Compound & Space group & System & Functional & Remark & Cell volume per atom [Å³/atom] & observed \\
\hline
Nb2Mo3Si & No. 65 & - & vdW-DF3-opt1 & - & 16 & - \\
VBrF & C2/m & - & r2SCAN+U+rVV10 & - & 19 & - \\
C2H12N12O4 & C2/c & at 1 GPa & r2SCAN+D3(BJ) & - & 9 & C2H12N12O4 (C2/c) at ambient pressure: volume 9.21 Å³/atom (173 K, diffraction) \\
SrAuO2 & No. 12 & -0.5% [010] uniaxial strain & r2SCAN & - & 16 & - \\
Sr2CuO3 & No. 71 & ε_biax = +1% in the (010) plane & rMS-RPBEl & - & 15 & unstrained Sr2CuO3 (Immm): volume 14.54 Å³/atom (diffraction) \\
CaIr2Zn3 & No. 63 & - & r2SCAN & - & 18 & - \\
Ga3Sb2 & P-3m1 & - & r2SCAN & - & 25 & - \\
Ba2FePbO6 & No. 225 & under 6 GPa pressure & PET-OMat-S (machine-learned potential) & not the ground state & 14 & - \\